First-principles data

[a Pourbaix diagram (r2SCAN+U, with tabulated energies of ions and oxides)] Cd2Mn3O8 in C2/m: maximum percentage of non-O, non-H atoms lost to dissolution or gas evolution at pH 14 from 0.6 to 1.5 V = 100 %, volume ratio of oxygen-containing solid products to the parent phase at its least stable potential between 0.6 and 1.5 V at pH 14 = 0.0, worst-case Pourbaix instability (pH = 14, E = 0.6 to 1.5 V) = 0.08 eV atom⁻¹
[r2SCAN] Cs2O11Pb2Si4 in P1: mass per unit volume = 4.83 g/cm^3, cohesive energy (E_coh) = 5.51 eV atom⁻¹
[r2SCAN] c-BN:Be ([Be] = 10^19.4 cm⁻³, growth temperature 1700 °C, anion share 1): log₁₀(p/cm⁻³) = 18.84, acceptor ionization energy = 0.174 eV, μ − μ_sat = -0.318 eV
[DD-r2SCANH with spin-orbit coupling] CaAuAsO4 in Cmcm: theoretical bandgap = 3.23 eV
[PBEsol0] AsBrNaY in R3m, under an applied pressure of 6 GPa: theoretical direct band gap = 3.184 eV
[r2SCAN] Mn9ScSi6 in Amm2: formation enthalpy = -0.41 eV atom⁻¹
[HSEsol] As2K2Zn in C2/c: theoretical bandgap = 1.29 eV
[r2SCAN+D4] CdCl6W in P-6m2: formation enthalpy = -1.04 eV atom⁻¹